Simulation summary

GaWO4F (space group P4/nmm); hybrid DFT (HSE06); cell volume per atom: 13 A^3/atom
Cd5Al2 (space group C2/c); DFT (r2SCAN); cell volume per atom: 21 A^3/atom
CaAg2Ge2 (space group Fmmm, no. 69); r2SCAN+rVV10; cell volume per atom: 20 A^3/atom [observed: CaAg2Ge2 (I4/mmm): volume 20.49 Å³/atom (diffraction)]
Cu2InAlS4 (space group I-42m), -3% uniaxial strain along [001]; PET-OMAD-S (machine-learned potential); cell volume per atom: 19 A^3/atom
elemental selenium (space group Cmcm, no. 63); rev-vdW-DF2; cell volume per atom: 29 A^3/atom [observed: Se (P21/c): volume 30.28 Å³/atom (diffraction)]
Hf3FeNi12 (space group P4/mmm); DFT (r2SCAN); cell volume per atom: 12 A^3/atom
MgPbSn4Se6 (space group P2/m, no. 10); MACE-MPA-0 (machine-learned potential); cell volume per atom: 27 A^3/atom
Ti3Pd5 (space group P4/mmm, no. 123), under biaxial strain of +3% in the (001) plane; HISS; cell volume per atom: 16 A^3/atom
VIr7 (space group Fm-3m); DFT (r2SCAN); cell volume per atom: 14 A^3/atom
WTa3Te8 (space group P-6m2, no. 187); rev-vdW-DF2; cell volume per atom: 27 A^3/atom
PtAgCuAl3 (space group Pmm2, no. 25); vdW-DF-cx; cell volume per atom: 17 A^3/atom
Mg5S4Se (space group R3m); PET-OMat-S (machine-learned potential); cell volume per atom: 24 A^3/atom
ScAgSn (space group P-62m, no. 189); DFT (r2SCAN); cell volume per atom: 21 A^3/atom [observed: volume 20.94 Å³/atom (293 K, diffraction)]
BaRuSi (space group P4/nmm, no. 129); DFT (r2SCAN); cell volume per atom: 30 A^3/atom
BaZn2Ge2 (space group I4/mmm); PET-OMat-S (machine-learned potential); cell volume per atom: 22 A^3/atom
ordered LaGe0.5Si1.5 (space group Imm2, no. 44); DFT (r2SCAN); cell volume per atom: 22 A^3/atom
Zr3Mn2Ga6 (space group Pmmn); DFT (r2SCAN); cell volume per atom: 17 A^3/atom
La3Rh4Sn2 (space group C2/m, no. 12); DFT (r2SCAN); cell volume per atom: 23 A^3/atom
LuTaN2O (space group Pmc21, no. 26); DFT (PBEsol); cell volume per atom: 12 A^3/atom
RhAg2Ga8 (space group C2/m, no. 12); DFT (r2SCAN); cell volume per atom: 18 A^3/atom
C26H34N4 (space group P-1); r2SCAN+rVV10; cell volume per atom: 8 A^3/atom [observed: volume 8.30 Å³/atom (173 K, diffraction)]
Zn2MnO3 (space group Cm, no. 8); r2SCAN+U; cell volume per atom: 12 A^3/atom
MgCd3S2Se2 (space group R3m), +1% biaxial strain in the (0001) plane; DFT (r2SCAN); cell volume per atom: 21 A^3/atom
Cu5Ag (space group P4/mmm, no. 123); DFT (r2SCAN); cell volume per atom: 12 A^3/atom